Experimental results

[lab-measured] BC9N2Br2Cl5F2 (P-1, 42 atoms per cell, 90 K, diffraction): unit cell volume = 698 Å³
[lab-measured] TlAlF4 (H0_8, P4/mmm, Z = 1): unit cell volume = 84 Å³
[lab-measured] KTmF4 (P32, 108 atoms per cell, 293 K, diffraction): unit cell volume = 1740 Å³
[lab-measured] Yb2Fe17 (Th2Ni17 type, P63/mmc, Z = 2): unit cell volume = 506 Å³
[lab-measured] MgUB2O7 (Pbcm, 44 atoms per cell, diffraction): unit cell volume = 564 Å³
[lab-measured] CsAg5Te3 (P42/mnm, 36 atoms per cell): unit cell volume = 990 Å³
[lab-measured] Ti2O3 (α-Al2O3 type, R-3c, hexagonal axes, Z = 6): unit cell volume = 313 Å³
[lab-measured] LaFeAsO (tetragonal ZrCuSiAs-type, P4/nmm, Z = 2, 300 K, diffraction): unit cell volume = 142 Å³
[lab-measured] ErH8C4NO8 (P21, Z = 2, 290 K, diffraction): unit cell volume = 428 Å³
[lab-measured] C6H14ON6 (P-1, Z = 2, 173 K, diffraction): unit cell volume = 462 Å³
[lab-measured] FeTiO3 (ilmenite, R-3, hexagonal axes, 30 atoms per cell): unit cell volume = 314 Å³
[lab-measured] K2ZnF4 (I4/mmm, Z = 2, 298 K, powder X-ray diffraction): unit cell volume = 216 Å³
[lab-measured] Ta2O5 (Pmmm, 7 atoms per cell, diffraction): unit cell volume = 89 Å³
[lab-measured] La4Sb3 (I-43d, Z = 4, diffraction): unit cell volume = 893 Å³
[lab-measured] Pd16S7 (cubic, I-43m, Z = 2, X-ray diffraction): unit cell volume = 712 Å³
[lab-measured] ZrV2O7 (cubic, Pa-3, 40 atoms per cell, ceramic, 298 K, X-ray diffraction): unit cell volume = 670 Å³